Simulation summary

Task: estimate the hybrid DFT (HSE06) result for Co3Ga3O8 (space group R-3m).
Answer: calculated bandgap 1.21 eV

Task: estimate the hybrid DFT (HSE06) result for LaO (space group Fddd).
Answer: calculated bandgap 0.00 eV
In the lab, LaO (NaCl type, Fm-3m) shows a band gap of 0 eV (metallic, no gap).

Task: estimate the hybrid DFT (HSE06) result for WSi2N4 (space group P63/mmc).
Answer: calculated bandgap 2.96 eV

Task: estimate the r2SCAN+rVV10 result for Nb$_2$WC$_3$ (space group Amm2) (in the WMo$_2$C$_3$ lattice).
Answer: calculated bandgap 0.00 eV

Q: What does hybrid DFT (HSE06) give for Cs$_2$Pb$_2$CO$_3$TeF$_2$ (space group P$\bar{6}$m2)?
A: The calculated bandgap is 1.90 eV.

Q: What does hybrid DFT (HSE06) give for Co$_3$Y (space group Cmcm)?
A: The calculated bandgap is 0.00 eV.

Task: estimate the SCAN0 result for InLaTe$_2$ (space group R3m) (-1% uniaxial strain parallel to [11$\bar{2}$0]).
Answer: calculated bandgap 1.68 eV

Q: What does hybrid DFT (HSE06) give for Zn$_2$HgCdSe$_4$ (space group P$\bar{4}$2m)?
A: The calculated bandgap is 1.28 eV.

Task: estimate the hybrid DFT (HSE06) result for FePd2Au2 (space group I4/mmm).
Answer: calculated bandgap 0.00 eV

Q: What does hybrid DFT (HSE06) give for ZnLaPO (space group P4/nmm)?
A: The calculated bandgap is 1.41 eV.
Experimentally, ZnLaPO (P4/nmm) has a band gap of 1.5 eV (approximate).

Task: estimate the hybrid DFT (HSE06) result for Mg4ZnSe5 (space group R3m).
Answer: calculated bandgap 3.02 eV

Task: estimate the BEEF-vdW result for SnV$_3$Se$_8$ (space group P$\bar{3}$m1).
Answer: calculated bandgap 0.00 eV

Q: What does r2SCAN+rVV10 give for C$_2$H$_8$N$_{10}$O$_2$ (space group P2$_1$/c)?
A: The calculated bandgap is 3.37 eV.

Task: estimate the optB86b-vdW result for AgCo$_2$Ru (space group P3m1) (pressurized to 9 GPa).
Answer: calculated bandgap 0.00 eV

Q: What does DFT (r2SCAN) give for Sc10Ge3Te3 (space group P-62m)?
A: The calculated bandgap is 0.00 eV.

Task: estimate the DFT (r2SCAN) result for C$_5$Cl$_3$MnO$_5$Sn (space group P2$_1$/c) ((001)-plane biaxial strain: -1%).
Answer: calculated bandgap 3.89 eV

Task: estimate the hybrid DFT (HSE06) result for MoSr$_2$Li$_3$O$_6$ (space group C2/m).
Answer: calculated bandgap 1.85 eV

Task: estimate the WC result for TiNbGe (space group Pmm2).
Answer: calculated bandgap 0.00 eV

Q: What does hybrid DFT (HSE06) give for Co$_2$MgF$_6$ (space group R3)?
A: The calculated bandgap is 4.80 eV.

Q: What does r2SCAN+U give for WRh$_2$O$_6$ (space group P4$_2$/mnm)?
A: The calculated bandgap is 0.25 eV.

Q: What does HSE06+D3 give for YLiBr$_4$ (space group P2/m) (+2% uniaxial strain parallel to [010])?
A: The calculated bandgap is 4.37 eV.

Task: estimate the HISS+SOC result for CoPdO2 (space group R-3m) (on the lattice of RhPdO2).
Answer: calculated bandgap 0.00 eV
Experimentally, unstrained CoPdO2 (delafossite, R-3m) has a band gap of 0 eV (metallic, no gap).

Task: estimate the hybrid DFT (HSE06) result for VAu$_3$Te$_4$ (space group P$\bar{4}$3m).
Answer: calculated bandgap 0.91 eV

Q: What does hybrid DFT (HSE06) give for TcRb$_2$Br$_4$Cl$_2$ (space group I4/mmm)?
A: The calculated bandgap is 2.69 eV.

Q: What does LDA (VWN) give for In$_2$PdRh (space group P4/mmm) (relaxed from P4/mmm polymorph 2)?
A: The calculated bandgap is 0.00 eV.

Q: What does sX-LDA give for Bi$_2$PbBa$_2$ (space group Cmc2$_1$)?
A: The calculated bandgap is 0.23 eV.

Q: What does HSE12s give for ZrVCu2Pb4 (space group P4mm)?
A: The calculated bandgap is 0.00 eV.

Task: estimate the r2SCAN0 result for BaCsAs (space group P4/nmm) (in the CsBaP lattice).
Answer: calculated bandgap 2.23 eV

Task: estimate the HISS+SOC result for CuPb2As3 (space group Cc) (-1.5% biaxial strain in the (010) plane).
Answer: calculated bandgap 0.00 eV